{"compound": "WZrLi2N4", "space_group": "#7", "method": "r2SCAN, of the electrons alone, at long wavelengths", "refractive index anisotropy (Δn)": 0.219, "index of refraction": 2.535}
{"compound": "ordered Ta0.5Nb0.5W3", "space_group": "#65", "method": "DFT (PBEsol)", "lowest optical phonon frequency at Γ (imaginary shown as negative) [1/cm]": 144.2, "total EPC strength λ": 0.193, "electron MFP at room temperature [nm]": 24.58}
{"compound": "Fr3TlAs2", "space_group": "Ibam", "method": "r2SCAN+rVV10", "Vzz(Tl) [×10²¹ V/m²]": -3.09, "ηQ(Tl)": 0.61, "Vzz(As) [×10²¹ V/m²]": -21.0, "ηQ(As)": 0.23, "As quadrupolar coupling constant CQ (absolute value) [MHz]": 158, "highest pure quadrupole resonance frequency of arsenic [MHz]": 79.6}
{"compound": "2H-CuAlO2", "space_group": "P63/mmc", "method": "DFT-LDA", "lowest optical phonon frequency at Γ (imaginary shown as negative) [1/cm]": 79.09}
{"compound": "Na2HoWO8P", "space_group": "#73", "method": "r2SCAN meta-GGA", "nearest-neighbour bond length d(P–O) [angstrom]": 1.53, "nearest-neighbour bond length d(W–O) [angstrom]": 1.77, "nearest-neighbour bond length d(Ho–O) [angstrom]": 2.26, "nearest-neighbour bond length d(Na–O) [angstrom]": 2.27}
{"compound": "Ca2Ag2Si", "space_group": "C2/c", "method": "r2SCAN meta-GGA", "formation enthalpy [eV/atom]": -0.3}
{"compound": "SnSe2", "space_group": "I-42d", "method": "r2SCAN+rVV10", "volume per atom [Å³ per atom]": 31, "experimental value": "SnSe2 (P-3m1): volume = 25.64 Å³/atom (diffraction)"}
{"compound": "YMnO3", "space_group": "P63cm", "system": "at 600 K", "method": "r2SCAN+U", "median mean free path Λ of thermal energy carriers [nm]": 36, "median group velocity of heat-carrying phonons [km s⁻¹]": 3.9, "median τ of heat-carrying phonons [ps]": 9.9}
{"compound": "BAlIn2N3P", "space_group": "#38", "method": "r2SCAN+rVV10", "formation enthalpy [eV/atom]": -0.4}
{"compound": "PdS2O7", "space_group": "#14", "method": "r2SCAN meta-GGA", "hole effective mass mh* at 14° from the (100) normal [mₑ]": 5.0, "b-axis hole effective mass [mₑ]": 6.5, "hole effective mass at 14° from the c axis [mₑ]": 9.7}
{"compound": "Al2AuBa2", "space_group": "#15", "method": "r2SCAN meta-GGA", "calculated electronic band gap Eg with SOC included [eV]": 0.00}
{"compound": "C20H20AsF6O4S12", "space_group": "#2", "method": "HSE06+D3(BJ)", "calculated band gap Eg [eV]": 0.0}
{"compound": "cubic TiN (100) deposited on tetragonal BiOF (001)", "method": "r2SCAN+rVV10", "remark": "this method failed a lab check: work of separation", "W_sep [J/m2]": 0.788}
{"compound": "C4H5O3F3", "space_group": "P-1", "method": "r2SCAN+rVV10", "ratio of bulk modulus to shear modulus": 1.89, "vl [km s⁻¹]": 3.64, "transverse sound velocity [km s⁻¹]": 2.03, "average sound velocity [km s⁻¹]": 2.26, "T_Debye [K]": 319, "κ_min [W/mK]": 0.97}
{"compound": "ordered Mg0.25Cd0.25Zn0.5Se", "space_group": "#121", "method": "GW (G0W0 from r2SCAN)", "calculated band gap Eg [eV]": 2.8}
{"compound": "TiTaNb2", "space_group": "P4/mmm", "method": "r2SCAN meta-GGA", "volume-normalised absorption cross-section of a small spherical particle in water over 400–700 nm [μm²/μm³]": 16, "volume-normalised absorption cross-section of a small spherical particle in water over 700–1350 nm [μm²/μm³]": 3.7}
{"compound": "AuScS2", "space_group": "#160", "method": "r2SCAN meta-GGA", "calculated Eg^dir [eV]": 1.697}
{"compound": "AuAg2Ge5P6", "space_group": "#121", "method": "r2SCAN+rVV10", "formation enthalpy [eV/atom]": -0.1}
{"compound": "Ga3AgSc2", "space_group": "#156", "method": "HSE06 hybrid DFT", "calculated band gap Eg [eV]": 0.0}
{"compound": "La2Pd3Si3", "space_group": "Pmmn", "method": "r2SCAN meta-GGA", "mean net atomic charge of La from Bader analysis [e]": 1.59, "mean net atomic charge of Pd from Bader analysis [e]": -0.89, "mean net atomic charge of Si from Bader analysis [e]": -0.17}
{"compound": "Ti2GeO6", "space_group": "#136", "method": "r2SCAN meta-GGA", "nearest-neighbour bond length d(Ge–O) [angstrom]": 1.88, "nearest-neighbour bond length d(Ti–O) [angstrom]": 1.94}
{"compound": "Sc4MgC2Sb", "space_group": "P-6m2", "method": "r2SCAN meta-GGA", "lightness (L*)": 74, "CIELAB a*": 1, "b* value": 5, "CIELAB chroma": 5}
{"compound": "ordered Ta0.5Nb0.5C", "space_group": "#194", "system": "(10-11)-oriented surface", "method": "r2SCAN meta-GGA", "surface energy per unit area [J/m2]": 2.5}
{"compound": "ZnO", "space_group": "#186", "system": "biaxially strained by +1% in the (11-20) plane, cell otherwise fixed", "method": "HSE06 hybrid DFT", "calculated band gap Eg [eV]": 2.3, "experimental value": "unstrained ZnO (phase not stated): band gap = 3.35 eV (bulk literature value)"}
{"compound": "RbIO2F2", "space_group": "#29", "method": "r2SCAN meta-GGA", "square of the largest thickness-shear coupling factor k [%]": 6.5, "highest e31,f under substrate clamping [C/m²]": 0.22, "maximum piezoelectric energy-harvesting figure of merit (FOM) [GPa]": 0.9}
{"compound": "TaInPdO6", "space_group": "#102", "method": "r2SCAN meta-GGA", "Vzz(In) [×10²¹ V/m²]": 5.56, "ηQ(In)": 0.18, "In quadrupolar coupling constant CQ (absolute value) [MHz]": 104, "highest pure quadrupole resonance frequency of indium [MHz]": 17.3, "Vzz(Ta) [×10²¹ V/m²]": -10.9, "ηQ(Ta)": 0.99}
{"compound": "B_Si at the ZrSi2(010)/Si(001) interface", "system": "0.42 x 10^14 cm^-2", "method": "r2SCAN meta-GGA", "remark": "an idealized interface; this method failed its lab check", "electron Schottky barrier height shift, doped minus undoped [eV]": 0.08}
{"compound": "ordered Sc0.5Ga0.25Al0.25N", "space_group": "#12", "system": "2 GPa", "method": "DFT (PBEsol)", "calculated band gap Eg [eV]": 1.1}
{"compound": "orthorhombic NbKO3", "system": "p-type conduction", "method": "r2SCAN+SOC", "Seebeck coefficient S at T = 900 K and doping concentration 1e+18 cm⁻³ [μV/K]": 835, "Seebeck coefficient S at T = 900 K and doping concentration 1e+19 cm⁻³ [μV/K]": 637, "Seebeck coefficient S at T = 900 K and doping concentration 1e+20 cm⁻³ [μV/K]": 439, "Seebeck coefficient S at T = 900 K and doping concentration 1e+21 cm⁻³ [μV/K]": 243}
{"compound": "SnAl5Sr5", "space_group": "#187", "system": "Pb_Al (3-fold site), 1 of 20 replaced", "method": "OFR2", "electronic density of states near the Fermi level (within about 0.4 eV) [states/eV per atom]": 0.354}
{"compound": "BaMgO2", "space_group": "P4/nmm", "system": "Li on Mg's site", "method": "DD-RSH-CAM", "remark": "further charges may be stable", "transition level ε(0/-1) measured from the VBM [eV]": 1.76, "transition level ε(0/-1) measured down from the CBM [eV]": 3.90}
{"compound": "W3Nb", "space_group": "#123", "method": "r2SCAN meta-GGA", "density of states at the Fermi energy [per eV per atom]": 0.37}